1. rhombohedral MgGeO3 (R3): LAK calculated band gap 3.86 eV; vs measured: MgGeO3 (Pbca): optical gap = 5.68 eV (polycrystal, 295 K, diffuse reflectance)
2. (110)-oriented tetragonal Sc5Pd4Au surface (P4/mmm), 9.2 Å film: HSE12 calculated band gap 0.00 eV
3. Ti4GeC2Bi (P-6m2), (11-20) surface, 7.9 Å film: hybrid DFT (HSE06) calculated band gap 0.00 eV
4. monoclinic Sr2ZrSnO6 (P2_1/c): DFT (PBEsol) calculated band gap 4.21 eV